Calculated properties

At the r²SCAN level, ordered Sn₀.₈₇₅Ge₀.₁₂₅O₂ (Immm) shows an atomic volume of 11.8 A^3/atom.
According to r²SCAN, Sr₄Mg₄SnGe₃ (Pm) has an atomic volume of 26.7 A^3/atom.
At the BEEF-vdW level, Cr5Si3 (I4/mcm) shows an atomic volume of 11.8 A^3/atom. In experiments on Cr5Si3 (I4/mcm), the volume is 12.18 Å³/atom (diffraction).
At the HSE06 level, VMoSi₃Ge (Cm) (ε_biax = +4.5% in the (100) plane) shows an atomic volume of 14.3 A^3/atom.
According to r²SCAN, Fe₃Co (P4₂/mmc) has an atomic volume of 11.5 A^3/atom.
At the r²SCAN level, La8YRu27Si17C (Amm2) (no spin) shows an atomic volume of 16.4 A^3/atom.
According to r2SCAN+rVV10, Cr₂ZrTe₄ (P31m) has an atomic volume of 25.6 A^3/atom.
According to r²SCAN, Ra₆Bi₂O₁₁ (P1) has an atomic volume of 19.8 A^3/atom.
According to r²SCAN, La₂MnAu₃Ge₄ (P4̄m2) has an atomic volume of 20.8 A^3/atom.
According to r²SCAN, WPt₄Pd (Pmmm) has an atomic volume of 15.2 A^3/atom.
At the PBEsol level, W2Co2NiRh (C2) (+0.8% biaxial strain in the (001) plane) shows an atomic volume of 12.7 A^3/atom.
At the r²SCAN level, LaRhSn₂ (Cmcm) shows an atomic volume of 24.3 A^3/atom.
According to r²SCAN, Li2BiIrO6 (R3) has an atomic volume of 10.9 A^3/atom.
At the r2SCAN+rVV10 level, ScSe₂ (P1̄) shows an atomic volume of 25.2 A^3/atom.
At the HSE06 level, BaSr₂BiI₃ (P4/mmm) shows an atomic volume of 46.1 A^3/atom.
According to EAM (force field), Fe₆Co₃Ni (Amm2) has an atomic volume of 11.5 A^3/atom.